trigonal TbTmGeI₂ (space group P3m1) by r²SCAN+rVV10 -> electron band mass 0.32 m₀
Ce2Cl5F2 (space group Cmmm) by r²SCAN+U -> volume per atom 30 A^3/atom
orthorhombic ZrInSb₂(010) surface (space group Amm2), 7.9 Å film by r²SCAN+SOC -> calculated band gap 0.0 eV
tetragonal BaMg₂GaSi (space group I4mm) by r²SCAN -> 5p orbital population per Ba atom (occupied states) 6.0, Ba 5p-band center vs. EF (occupied states) -13.58 eV, 4s orbital population per Ga atom (occupied states) 1.5, Ga 4s-band center vs. EF (occupied states) -6.22 eV, 4p orbital population per Ga atom (occupied states) 3.3, Ga 4p-band center vs. EF (occupied states) -1.79 eV
Rb2NpO2Cl4 (space group C2/m) by r²SCAN+rVV10 -> splitting between the top valence band and the next same-spin band 0.70 eV, separation of the valence-band edges of the two spin channels 0.64 eV
orthorhombic Co₃Se₂ (space group Cmcm) by PBEsol -> net spin moment 0.2 μB/atom
orthorhombic Ag₂GeS₃ (space group Cmc2₁) by r²SCAN+SOC (remark: The undoped crystal's own electrons and holes change the coefficient by 10 μV/K or more up to 10¹⁸ per cm³ at 900 K, and the second set's often at heavier doping and lower temperature too. Those values hang on the gap, and on giving electrons and holes the same relaxation time. r2SCAN usually makes a gap too narrow. HSE06 gives these bands a gap of 1.62 eV) -> S (undoped, 600 K) -563 μV/K, S (undoped, 900 K) -390 μV/K
tetragonal BaMg₂NiZn (space group P4/mmm) by r²SCAN -> average net Bader charge per Ba atom 0.99 e, average net Bader charge per Mg atom 1.15 e, average net Bader charge per Ni atom -2.86 e, average net Bader charge per Zn atom -0.43 e
Au8Sn2Ge (space group C2/m) by r²SCAN -> Re(ε) at 633 nm -19, imaginary dielectric function ε2(633 nm) 17
trigonal Cs₂LiMnBr₆ (space group P-3m1) by r²SCAN+U+rVV10 -> electric field gradient Vzz at Cs 3.44 ×10²¹ V/m², asymmetry parameter η of the Cs EFG tensor 0.00, unsigned quadrupole coupling constant (QCC) of Cs 0.285 MHz, highest NQR transition frequency for Cs 0.061 MHz, electric field gradient Vzz at Li 0.03 ×10²¹ V/m², electric field gradient Vzz at Mn -0.11 ×10²¹ V/m²
orthorhombic TaVPt₂ (space group Cmmm) by r²SCAN -> electric field gradient Vzz at V 1.49 ×10²¹ V/m², asymmetry parameter η of the V EFG tensor 0.55
trirutile magnesium ditantalate, -4.5% biaxial strain in the (001) plane, other dimensions held by PBEsol -> calculated Eg (direct) 3.203 eV [observed: MgTa2O6 (P42/mnm): optical gap = 4.28 eV (at an unstated temperature, from the absorption edge in transmission, on a single crystal)]